Simulation summary

With evGW0@PBEsol, we obtain for KAuS (Cmcm, No. 63) a theoretical direct gap E<sub>g</sub>,dir of 3.534 eV.
Calculations on glassy Mo<sub>60</sub>Si<sub>40</sub> with r²SCAN (remark: a learned potential made the glass; this method failed its lab check) yield a total thermal conductivity (T = 100 K) of 1.94 W m-1 K-1, a total thermal conductivity (T = 150 K) of 2.75 W m-1 K-1, a total thermal conductivity (T = 200 K) of 3.51 W m-1 K-1, a total thermal conductivity (T = 250 K) of 4.24 W m-1 K-1, a total thermal conductivity (T = 400 K) of 6.44 W m-1 K-1 and a total thermal conductivity (T = 500 K) of 7.91 W m-1 K-1.
With r²SCAN, we obtain for Sc<sub>6</sub>Fe<sub>2</sub>Bi (Immm, No. 71) an average Bader volume per Sc atom of 15.7 Å^3, an average Bader volume per Fe atom of 28.0 Å^3 and an average Bader volume per Bi atom of 42.4 Å^3.
With HSE06, we obtain for BaBiO<sub>2</sub>I (I4mm, No. 107) a theoretical VBM–CBM gap of 2.88 eV.
With PBEsol, we obtain for WGe<sub>5</sub>C<sub>6</sub> (C222, No. 21) (at 3 GPa) a density of states within about 0.4 eV of the Fermi energy of 0.323 states/eV per atom.
Calculations on Sc<sub>6</sub>CoAl<sub>3</sub> (P2<sub>1</sub>/m, No. 11) with r²SCAN yield a resistivity–mean free path product along the worst axis of 53.6 ×10⁻¹⁶ Ω m² and a current spin polarization of -29 %.
As measured, PtS (P42/mmc) has an optical gap of 0.8 eV (298 K). Calculations on platinum(II) sulfide (P4<sub>2</sub>/m, No. 84) with HSE06 yield a theoretical lowest direct bandgap of 1.36 eV.
With rev-vdW-DF2, we obtain for a free-standing 2D crystal of Ni<sub>2</sub>SnTe<sub>2</sub> (two layers, turned 180°, Te over Te) a density of states within about 0.2 eV of the Fermi energy of 0.643 states/eV per atom.
Calculations on a nitrogen interstitial defect in glassy Hf<sub>33.33</sub>O<sub>66.67</sub> (mean over sites, Fermi level at the valence band's top, against N2 molecules) with r²SCAN (remark: the same calculation in HSE06 failed its lab check; a learned potential made the glass) yield a formation energy of the defect with charge +1 of 1.79 eV, a formation energy of the defect with charge 0 of 3.47 eV, a formation energy of the defect with charge -1 of 5.13 eV, a formation energy of the defect with charge -2 of 7.65 eV and a formation energy of the defect with charge -3 of 9.50 eV.
Calculations on CaNiSn4 (Cmcm) with r²SCAN yield a Drude plasma energy ħΩ_p of 4.59 eV, a root mean square (RMS) electron velocity on the Fermi surface of 6.79 ×10⁵ m/s, a ρλ of 17.0 ×10⁻¹⁶ Ω m², a plasma frequency along the direction where it is lowest of 2.69 eV, a maximum plasma frequency of 5.59 eV and a product of resistivity and electron mean free path along the most favourable axis of 11.5 ×10⁻¹⁶ Ω m².
Experiment gives PtTe2 (P-3m1) a volume of 24.43 Å³/atom (diffraction). With optB88-vdW, we obtain for 1T-platinum ditelluride an atomic volume of 25.9 Å3/atom.
With PET-OMat-S (machine-learned potential), we obtain for Ta<sub>2</sub>NbRh (P4/mmm, No. 123) a lowest q = 0 optical phonon frequency ν<sub>opt</sub> (minus sign if imaginary) of 100.5 cm-1.
Calculations on Ba<sub>2</sub>AlSbSe<sub>5</sub> (Cmc2<sub>1</sub>, No. 36) with HSE06 yield an ε<sub>∞</sub> of 6.95, a real part of the refractive index of 2.64, a birefringence δ of 0.323, a R (below E<sub>g</sub>) of 0.203 and an electronic polarizability volume of 41.7 Å³ per formula unit.
Calculations on pyrochlore Ce<sub>2</sub>Hf<sub>2</sub>O<sub>7</sub> with r²SCAN+U yield an average Bader volume per Ce atom of 17.6 Å^3, an average Bader volume per Hf atom of 10.0 Å^3 and an average Bader volume per O atom of 14.1 Å^3.
With HSE06, we obtain for Na2CoP2O7 (P42/mnm) a theoretical VBM–CBM gap of 5.14 eV.
With r²SCAN, we obtain for Sc<sub>6</sub>TiRh<sub>5</sub> (Cmmm, No. 65) a principal component of the electric field gradient at the titanium site of -3.57 ×10²¹ V/m², a Ti quadrupolar asymmetry parameter η<sub>Q</sub> of 0.42, an absolute value of eQV_zz/h at the titanium nucleus of 21.3 MHz and a highest nuclear quadrupole resonance frequency of titanium of 4.49 MHz.
Calculations on C on N's site in InAl7N8 (Cm) (site 2a at 0.28 0 0.67) with r²SCAN with HSE06 band edges yield a no. of unpaired e⁻ (charge +3) of 0.00, a no. of unpaired e⁻ (charge +1) of 2, a no. of unpaired e⁻ (charge 0) of 1 and a no. of unpaired e⁻ (charge -1) of 0.00.
Calculations on Ge vacancy in CaGeO3 perovskite (Pnma) with r²SCAN with HSE06 band edges yield a zero-phonon line (ZPL) for electron capture at q = -3 of 1.83 eV, a reorganisation energy λ for electron capture by a centre of charge -3 of 1.23 eV, a mean phonon energy ħω for electron capture at q = -3 of 59 meV, a lower-bound estimate of the Huang–Rhys parameter S for electron trapping in charge state -3 of 20.9 and a classical barrier for electron capture by multiphonon emission at a center of charge -3 of 0.07 eV.
Calculations on the (101) face of YNiAlSi (Cmcm, No. 63) (no spin) with r²SCAN yield a surface energy γ of 1.56 J/m².
With r²SCAN+rVV10, we obtain for TiWS4 (P63/mmc) a formation energy per atom of -1.18 eV atom⁻¹.
With r²SCAN+rVV10 shifted to the HSE06 gap, we obtain for RbCaNpBr<sub>6</sub> (P-31c, No. 163) a n<sub>∞</sub> of 1.68, an ε<sub>∞</sub> of 2.84, a real part of the complex refractive index at 589 nm of 1.71, a Δn (long-wavelength limit) of 0.023, a Δn at 589 nm of 0.027 and an Abbe value of 38.
Calculations on LaAuO<sub>3</sub> (Pbcm, No. 57) with r²SCAN+SOC yield a spin splitting ΔE<sub>VB</sub> of 0.00 meV, a valence-band spin-splitting constant of 0.00 eV Å, a SOC-induced conduction-band spin splitting of 0.00 meV and a SOC-induced spin-splitting parameter α (conduction band) of 0.00 eV Å.
With r²SCAN, we obtain for ordered Ta<sub>0.5</sub>Nb<sub>0.5</sub>Mo (P4/mmm, No. 123) a σ<sub>abs</sub>/V for a small spherical nanoparticle in water at λ = 400–700 nm of 12 μm²/μm³ and a σ<sub>abs</sub>/V for a small spherical nanoparticle in water at λ = 700–1350 nm of 3.9 μm²/μm³.
With r²SCAN, we obtain for L12 FePt3 (Pm-3m) (+3% uniaxial strain along [110]) (remark: not the ground state) a lowest q = 0 optical phonon frequency ν<sub>opt</sub> (minus sign if imaginary) of 85.30 cm-1.
With r²SCAN, we obtain for LiCaAlH<sub>6</sub> (P-31c, No. 163) a m* of holes parallel to the (001) plane of 0.99 m₀ and a hole effective mass along the c axis of 0.85 m₀.
With r²SCAN+SOC, we obtain for the (001) face of B1 zirconium nitride (9.1 Å film) a surface energy γ of 1.63 J/m².
With r²SCAN+rVV10, we obtain for HgIn<sub>2</sub>SnBr<sub>4</sub> (C2/m, No. 12) an energy above the convex hull of 31 meV per atom, an E<sub>coh</sub> per atom of 2.59 eV atom⁻¹, a density of 5.78 g/cc and an energy of formation including the spin-orbit interaction of -0.643 eV atom⁻¹.
With HSE06+SOC, we obtain for p-type carriers in NaZnP (P4/nmm, No. 129) a peak relaxation-time-normalized power factor at room temperature of 26 ×10¹⁰ W/(m K² s), a peak relaxation-time-normalized power factor at 600 K of 66 ×10¹⁰ W/(m K² s) and a peak relaxation-time-normalized power factor at 900 K of 97 ×10¹⁰ W/(m K² s).
Calculations on SrBi3 (Pm-3m) with r²SCAN yield a Drude plasma energy of 6.6 eV, an RMS Fermi speed of 1.10 ×10⁶ m/s, a Fermi-level density of states g(E<sub>F</sub>) summed over spin of 0.44 per eV per atom, a λ of 1.38, a transport EPC parameter of 1.58 and a median phonon energy weighted by α_tr²F(ω)/ω of 3.8 meV.
With r²SCAN, we obtain for a disordered solid solution of Cu<sub>0.492</sub>Rh<sub>0.508</sub> (Fm-3m, No. 225) an average first-neighbour Cu–Cu interatomic distance of 2.60 Å, an average Cu–Rh bond length of 2.63 Å and an average first-neighbour Rh–Rh interatomic distance of 2.64 Å.
Calculations on Ag<sub>4</sub>CuF<sub>7</sub> (C2/m, No. 12) with r²SCAN (remark: elastically unstable) yield a density of 6.50 g/cc.
With MACE-MPA-0 (machine-learned potential), we obtain for SrPbHf2O6 (Pmma) (Pmma order with 33% unlike pairs) a total-energy difference E − E(ordered Imm2) of 0.883 meV per atom.